First-principles data

crystal  space group  case  theory  result  experimental value
Li2BaNb2O7  I4/mmm, tetragonal  -  r²SCAN  lattice parameter a 4.002 Å; c-axis lattice parameter 17.91 Å; volumetric mass density 5.198 g/cm³; average nearest-neighbor distance ⟨dNN⟩ 2.043 Å  -
B7NP6  I-4m2, tetragonal  -  r²SCAN  lattice parameter a 3.132 Å; c-axis lattice parameter 30.86 Å; volumetric mass density 3.021 g/cm³; average nearest-neighbor distance ⟨dNN⟩ 1.906 Å  -
Si5C  P-4m2  -  r²SCAN  lattice parameter a 3.591 Å; c-axis lattice parameter 15.26 Å  -
Ce3Pt3Bi4  I-43d, cubic  lead at the bismuth position (Pb_Bi), 1/16 substitution  PBEsol  lattice parameter a 9.905 Å; ⟨dNN⟩ (dopant site, 3-fold coordination) 2.795 Å; relative variation of the volume per atom -0.077 %  -
FeB-type YNi  -  -  r2SCANh  lattice parameter a 6.999 Å; b-axis length 4.248 Å; c-axis lattice parameter 5.349 Å  a = 7.156, b = 4.124, c = 5.515 Å (diffraction, on the paper's own axes)
CaAu10Ag2  P-1, triclinic  magnesium at the silver position (Mg_Ag), 1/4 substitution  r²SCAN  lattice parameter a 5.629 Å; b-axis length 7.136 Å; c-axis lattice parameter 7.272 Å; ⟨dNN⟩ (dopant site, 10-fold coordination) 2.763 Å; relative variation of the volume per atom -0.251 %  -
C26H16  P-1, triclinic  P = 0.5 GPa  r2SCAN+D3(BJ)  lattice parameter a 6.461 Å; b-axis length 7.007 Å; c-axis lattice parameter 15.92 Å; volumetric mass density 1.531 g/cm³; average nearest-neighbor distance ⟨dNN⟩ 1.158 Å; minimum first-shell coordination distance d_min of C 1.082 Å  C26H16 (P-1): a = 6.292, b = 7.673, c = 16.424 Å (single crystal, 123 K, single-crystal X-ray diffraction, on the paper's own axes)
In2Al2N3As  Cmm2, orthorhombic  P = 3 GPa  r²SCAN  lattice parameter a 6.785 Å; b-axis length 7.134 Å; c-axis lattice parameter 4.980 Å; volumetric mass density 5.518 g/cm³; average nearest-neighbor distance ⟨dNN⟩ 2.043 Å; minimum first-shell coordination distance d_min of N 1.904 Å  -
NaBeAs  P63/mmc  Pb substituting for Na, 1 in 8  r²SCAN  lattice parameter a 3.817 Å; c-axis lattice parameter 9.070 Å; ⟨dNN⟩ (dopant site, 12-fold coordination) 3.200 Å; relative variation of the volume per atom 2.183 %  -
CaAg2GeS4  I-42m, tetragonal  -1.5% [001] uniaxial strain  HSE06  lattice parameter a 7.020 Å; c-axis lattice parameter 7.065 Å; volumetric mass density 4.356 g/cm³; average nearest-neighbor distance ⟨dNN⟩ 2.396 Å; minimum first-shell coordination distance d_min of S 2.211 Å; longest S bond length in the first coordination shell 2.211 Å  -
monoclinic TlGaSe2  C2/c, monoclinic  -  revTPSS  lattice parameter a 10.802 Å; b-axis length 10.803 Å; c-axis lattice parameter 15.758 Å; unit cell parameter beta 99.96 deg  a = 10.772, b = 10.771, c = 15.636 Å (monoclinic layered, literature crystal structure, on the paper's own axes)
hexagonal U2N3  -  sulfur at the nitrogen position (S_N) (4-fold site), 1/18 substitution  PBEsol  lattice parameter a 3.708 Å; c-axis lattice parameter 5.677 Å; ⟨dNN⟩ (dopant site, 4-fold coordination) 2.477 Å; relative variation of the volume per atom 2.874 %  -
Ba3MgNb2O9  P-3m1  -  r2SCAN0  lattice parameter a 5.752 Å; c-axis lattice parameter 7.061 Å  a = 5.8, c = 7.09 Å (powder X-ray diffraction)
InGaAlAs3  P3m1, trigonal  -3% [0001] uniaxial strain  r²SCAN  lattice parameter a 4.137 Å; c-axis lattice parameter 9.805 Å; volumetric mass density 4.984 g/cm³; average nearest-neighbor distance ⟨dNN⟩ 2.456 Å; minimum first-shell coordination distance d_min of In 2.568 Å; longest In bond length in the first coordination shell 2.595 Å  -
C4H12Si  Pnma  at 4 GPa  HSE06+D3  lattice parameter a 11.92 Å; b-axis length 7.202 Å; c-axis lattice parameter 5.753 Å; volumetric mass density 1.186 g/cm³; average nearest-neighbor distance ⟨dNN⟩ 1.132 Å; minimum first-shell coordination distance d_min of C 1.085 Å  C4H12Si (Pnma): a = 13.131, b = 8.198, c = 6.329 Å (single crystal, 100 K, single-crystal X-ray diffraction, on the paper's own axes)
Ca2PF  Pmmn  +3% biaxial strain in the (001) plane  HSE06  lattice parameter a 4.005 Å; b-axis length 4.406 Å; c-axis lattice parameter 10.01 Å; volumetric mass density 2.446 g/cm³; average nearest-neighbor distance ⟨dNN⟩ 2.620 Å; minimum first-shell coordination distance d_min of F 2.338 Å  -
Sr4V2O4(Se2O5)(SeO3)4  Fdd2, orthorhombic  -  HSE06  lattice parameter a 12.134 Å; b-axis length 25.885 Å; c-axis lattice parameter 13.094 Å  a = 12.158, b = 25.161, c = 12.859 Å (296 K, diffraction, on the paper's own axes)
ZrAuZn4  P6/mmm, hexagonal  -  r²SCAN  lattice parameter a 4.294 Å; c-axis lattice parameter 6.001 Å; volumetric mass density 9.527 g/cm³; average nearest-neighbor distance ⟨dNN⟩ 2.619 Å; minimum first-shell coordination distance d_min of Zr 2.916 Å; longest Zr bond length in the first coordination shell 3.001 Å  -
GdSc2ZnN  P4/mmm, tetragonal  P = 5 GPa  PBEsol  lattice parameter a 4.317 Å; c-axis lattice parameter 4.660 Å; volumetric mass density 6.244 g/cm³; average nearest-neighbor distance ⟨dNN⟩ 2.372 Å; minimum first-shell coordination distance d_min of Sc 2.158 Å; longest Sc bond length in the first coordination shell 2.158 Å  -
PtAuAg10  Cm, monoclinic  +1.6% [010] uniaxial strain  r²SCAN  lattice parameter a 5.727 Å; b-axis length 9.646 Å; c-axis lattice parameter 7.625 Å; volumetric mass density 11.80 g/cm³; average nearest-neighbor distance ⟨dNN⟩ 2.856 Å; minimum first-shell coordination distance d_min of Au 2.864 Å  -
InAl3P3As  Pmm2, orthorhombic  -  r²SCAN  lattice parameter a 3.980 Å; b-axis length 3.981 Å; c-axis lattice parameter 11.27 Å; volumetric mass density 3.381 g/cm³; average nearest-neighbor distance ⟨dNN⟩ 2.413 Å; minimum first-shell coordination distance d_min of In 2.531 Å  -
IrRh5Al8  P2/m, monoclinic  (001)-plane biaxial strain: +1.5%  r²SCAN  lattice parameter a 7.257 Å; b-axis length 4.255 Å; c-axis lattice parameter 7.217 Å; volumetric mass density 7.350 g/cm³; average nearest-neighbor distance ⟨dNN⟩ 2.514 Å; minimum first-shell coordination distance d_min of Al 2.490 Å  -
TaAu5  C2/m  at 3 GPa  r²SCAN  lattice parameter a 12.27 Å; b-axis length 2.864 Å; c-axis lattice parameter 6.107 Å; volumetric mass density 18.65 g/cm³; average nearest-neighbor distance ⟨dNN⟩ 2.832 Å; minimum first-shell coordination distance d_min of Au 2.815 Å  -
NbIrGa5  P4/mmm, tetragonal  -  r²SCAN  lattice parameter a 4.207 Å; c-axis lattice parameter 6.464 Å; volumetric mass density 9.197 g/cm³; average nearest-neighbor distance ⟨dNN⟩ 2.598 Å; minimum first-shell coordination distance d_min of Ga 2.517 Å; longest Ga bond length in the first coordination shell 2.975 Å  -